formula, space group, case, theory, calculated band gap [eV], experimental value
SrBi2PbO6, "R3, rhombohedral", -, HSE06, 3.03, -
LaCuOTe, "P4/nmm, tetragonal", structure from r2SCAN relaxation, PBEsol with ACBN0's U's, 1.71, "band gap = 2.31 eV (293 K, optical absorption edge)"
CoIn3, "P42/mnm, tetragonal", +1.5% [110] uniaxial strain, optPBE-vdW, 0.00, -
ScTiP2, "R-3m, rhombohedral", -, PBEsol+DMFT, 0.00, -